Radon
Electron affinity: no stable anion

Thorium
Electron affinity: 0.61 eV

Uranium
Electron affinity: 0.31 eV